{"compound": "lanthanum cobalt platinum oxide (La2CoPtO6)", "space_group": "#14", "system": "(010) surface, 11.6 Å thick layer", "method": "DFT (r2SCAN)", "remark": "doubtful", "surface ionisation energy [eV]": 5.14}
{"compound": "Fd-3m Mg2GeO4(110) on I4/mcm SrS2(112)", "method": "r2SCAN+rVV10 with HSE06 band edges", "valence band offset of Mg2GeO4 with respect to SrS2 [eV]": -3.23, "conduction band offset of Mg2GeO4 with respect to SrS2 [eV]": -0.360}
{"compound": "Cd1 Ge1 Li2 S3 Te1", "space_group": "#8", "method": "GW (G0W0@HSE06)", "calculated minimum direct band gap [eV]": 3.171}
{"compound": "MgZnGe2O6", "space_group": "C2/c", "system": "electrons", "method": "r2SCAN + spin-orbit coupling", "Seebeck coefficient (1e+18 cm⁻³ doping, 300 K) [μV K⁻¹]": -354, "Seebeck coefficient (1e+19 cm⁻³ doping, 300 K) [μV K⁻¹]": -169, "Seebeck coefficient (1e+20 cm⁻³ doping, 300 K) [μV K⁻¹]": -48}
{"compound": "InGaBi intermetallic", "space_group": "#11", "method": "r2SCAN+rVV10", "stiffness coefficient c11 [GPa]": 71.9, "stiffness coefficient c12 [GPa]": 40.0, "stiffness coefficient c13 [GPa]": 31.9, "stiffness coefficient c22 [GPa]": 69.6, "stiffness coefficient c23 [GPa]": 36.4, "stiffness coefficient c33 [GPa]": 65.0}
{"compound": "Li2SrNbF8", "space_group": "I-4", "method": "DFT (r2SCAN)", "electron band mass [mₑ]": 8.70}
{"compound": "Ge2 Nb1 Sb2 V1", "space_group": "#99", "system": "neutral niobium monovacancy (v_Nb), 24-site supercell", "method": "rev-vdW-DF2", "density of states within about 0.4 eV of the Fermi energy [states/eV per atom]": 0.403}
{"compound": "C8H10Br2Cl4N6O2Pd", "space_group": "#2", "method": "r2SCAN + spin-orbit coupling", "spin splitting of the valence band [meV]": 0.00, "linear spin-splitting coefficient for holes [eV Å]": 0.00, "CB spin splitting [meV]": 0.00, "k-linear conduction-band spin-splitting coefficient [eV Å]": 0.00}
{"compound": "Ni2Pd6Au intermetallic", "space_group": "#12", "method": "r2SCAN + spin-orbit coupling", "Au orbital moment for magnetization along the b axis [Bohr magnetons]": 0.023}
{"compound": "ordered Rb0.5K0.5NH2", "space_group": "#6", "method": "r2SCAN+rVV10", "ΔHf [eV/atom]": -0.44}
{"compound": "FeSbO4", "space_group": "Cmmm", "system": "at 300 K", "method": "r2SCAN+U", "v_median of heat carriers along the axis of largest κ [km s⁻¹]": 3.5, "median lifetime of heat-carrying phonons along the direction of highest thermal conductivity [ps]": 11}
{"compound": "molybdenum arsenide (Mo2As3)", "space_group": "#12", "system": "(001)-plane biaxial strain: +1.6%", "method": "DFT (r2SCAN)", "lattice constant a [angstrom]": 13.62, "unit cell dimension b [angstrom]": 3.326, "length of lattice vector c [angstrom]": 9.686, "theoretical density [g/cc]": 7.750, "mean nearest-neighbor separation [angstrom]": 2.514, "shortest bond length from Mo to its first coordination sphere [angstrom]": 2.522, "experiment": "Mo2As3 (C2/m): b = 3.235, c = 9.643 Å (quoted from ICSD 43184, on the paper's own axes)"}
{"compound": "P-4m2 CdZnTe2(100) [zincblende (110)] on Pn-3m SiC2N4(100)", "method": "r2SCAN+rVV10", "minimum atom–atom distance between film and substrate [angstrom]": 1.89}
{"compound": "Cs2Rb2BeSb2", "space_group": "R-3m", "method": "r2SCAN+rVV10", "calculated bandgap [eV]": 1.52}
{"compound": "MgCdHg2Se4", "space_group": "P3m1", "method": "MACE-MPA-0 (machine-learned potential)", "mean atomic volume [A^3/atom]": 29.9}
{"compound": "Cl2 Hg2 O2 Sr1", "space_group": "#14", "system": "hydrogen interstitial (H_i)", "method": "hybrid DFT (HSE06)", "remark": "further charges may be stable", "(+/0) charge transition level above the VBM [eV]": 2.73, "(+/0) charge transition level below the CBM [eV]": 0.36}
{"compound": "Nb2 P2 Rb2 S11", "space_group": "#11", "method": "r2SCAN+rVV10 shifted to the HSE06 gap", "refractive index n for 589 nm light polarised nearly normal to the b–c plane": 2.35, "n(589 nm) at 4° from c": 2.47, "index of refraction for b-polarized light (589 nm)": 2.55}
{"compound": "α-Li3N", "method": "r2SCAN + spin-orbit coupling", "intrinsic Seebeck coefficient at 900 K with DOS scattering [μV K⁻¹]": -814}
{"compound": "ZrS", "space_group": "P63/mmc", "system": "(10-12) surface", "method": "r2SCAN+rVV10", "γ_surf [J/m^2]": 1.52}
{"compound": "calcium indium ruthenium oxide (Ca2InRuO6)", "space_group": "#12", "method": "r2SCAN shifted to the HSE06 gap", "n(589 nm) at 29° from c": 2.40, "index of refraction at 29° to the b-axis for a wavelength of 589 nm": 2.44, "n(589 nm) at 61° from c": 2.48}
{"compound": "sodium yttrium copper antimonide (NaYCu2Sb2)", "space_group": "#164", "method": "DFT (r2SCAN)", "L*": 71, "CIELAB a*": 5, "b*": 4, "CIE 1976 a,b chroma": 6}
{"compound": "P1 Rh1 Sb1", "space_group": "#14", "method": "hybrid DFT (HSE06)", "calculated bandgap [eV]": 0.73}
{"compound": "barium chromium sulfide (BaCr4S7)", "space_group": "#14", "method": "DFT (r2SCAN)", "Ba-projected mean phonon frequency [cm^-1]": 64, "Cr-projected mean phonon frequency [cm^-1]": 225, "S-projected mean phonon frequency [cm^-1]": 255}
{"compound": "Mg7Ag2Ga", "space_group": "P3m1", "method": "DFT (r2SCAN)", "electric field gradient Vzz at Ga [×10²¹ V/m²]": 3.30, "η of the EFG at Ga": 0.00, "modulus of the gallium nuclear quadrupole coupling e²Qq/h [MHz]": 13.6, "position of the highest-frequency peak in the gallium NQR spectrum [MHz]": 6.82}